When CaCo2(P2O7)2 [P1, No. 1] is calculated with r2SCAN+U, the effective mass of electrons is 31.00 m_0.
When NiSi2(111) contact to Si(111) in the type-A epitaxial orientation, with arsenic substituted for silicon at the interface (1.95×10¹⁴ atoms/cm²) is calculated with DFT-r2SCAN (remark: the Fermi level reaches a band edge; an idealized interface; this method failed its lab check), the n-type Schottky barrier height is 0.03 eV and the barrier height for hole injection from the contact is 0.75 eV.
We ran TPSS on VCr2SiC4 [P3m1, No. 156] and found that its density of states within about 0.2 eV of the Fermi energy is 0.373 states/eV per atom.
When TiCo2Rh [P4/mmm, No. 123] is calculated with DFT-r2SCAN, the elastic shear modulus is 76.3 GPa, the modulus of elasticity is 203 GPa, the Poisson ratio is 0.33, the crystal density is 8.77 g/cm³, the inverse volume compressibility is 192 GPa and the A_U is 3.1.
When CuNOF4 [I4cm, No. 108] is calculated with r2SCAN+rVV10, the volume per atom is 13 Å3/atom.
We ran r2SCAN+rVV10 on ErGaF6 [Fm-3m, No. 225] and found that its incompressibility is 106 GPa.
We ran r2SCAN+rVV10 on CsLiTiBr6 [P312, No. 149] and found that its effective mass of electrons is 7.20 m_0.
We ran DFT-HSE06 on WAs [Pnma, No. 62] (biaxially strained by +1% in the (001) plane) and found that its density of states within about 0.2 eV of the Fermi energy is 0.292 states/eV per atom, its total energy per atom referenced to zero strain is 2.637 meV/atom and its average of the two in-plane principal stresses (tension taken as positive) is 2.515 GPa.
We ran DFT-PBEsol on CsPdH3 [P63/mmc] and found that its second-order elastic constant C44 is 3.24 GPa and its isotropic Poisson ratio (VRH) is 0.315.
When SrSnGeO5 [C2/c] is calculated with G0W0 from r2SCAN, the calculated lowest direct QP bandgap (G0W0, before subtracting the exciton binding energy) is 5.30 eV.
When Co2MnSn [Fm-3m, No. 225] is calculated with PET-OMat (a learned potential that was trained on PBE), at its own relaxed structure and not DFT's, the formation energy from the elements is -0.1 eV atom⁻¹. Measurements on Co2MnSn (Fm-3m) find a formation enthalpy of -62.5 kJ/mol (at 298 K, by direct synthesis calorimetry).
When RbKAu2SeS [Amm2, No. 38] (biaxially strained by -1% in the (001) plane) is calculated with DFT-PBEsol, the static k value is 9.
We ran HSE06 with spin–orbit coupling on conduction electrons in Mg2HgCdSe4 [I-42m, No. 121] and found that its thermopower at 600 K for a doping level of 1e+18 cm⁻³ is -348 μV/K, its thermopower at 600 K for a doping level of 1e+19 cm⁻³ is -165 μV/K and its thermopower at 600 K for a doping level of 1e+20 cm⁻³ is -51 μV/K.
When Pd6AgBi2 [C2/m, No. 12] is calculated with DFT-r2SCAN, the formation energy from the elements is -0.2 eV atom⁻¹.
When Sc4O4I3Br [Cm] is calculated with HSE06+D3(BJ), the incompressibility is 43 GPa.
We ran r2SCAN+rVV10 on C6H7Br2N [P21/c] and found that its volume per atom is 12 Å3/atom. As measured, it has a volume of 12.32 Å³/atom (133 K, diffraction).